Calculated properties

1. rhombohedral perovskite lanthanum orthochromite: derived from harmonic phonons (r2SCAN+U, with PBE+U's Born charges) C$_V$/V (r2SCAN+U, harmonic, T = 298 K) 2.76 MJ/(m³·K)
2. calcium lanthanum sulphide (CaLa$_2$S$_4$) [Cc]: r2SCAN+rVV10 computed band-gap energy 2.4 eV; vs experiment: CaLa2S4 (Th3P4 type, I-43d): band gap 2.7 eV (powder)
3. B2 CuPd, biaxially strained by +1.5% in the (110) plane: PBEsol bulk resistivity at room temperature 5 micro-ohm cm; vs experiment: unstrained CuPd (Pm-3m): resistivity 5.48 μΩ cm (polycrystal, 295 K, resistometry)
4. ilmenite-type lithium metaniobate [R$\bar{3}$]: HSE03 computed band-gap energy 5.2 eV; vs experiment: LiNbO3 (R3c): band gap 3.76 eV (powder, diffuse reflectance)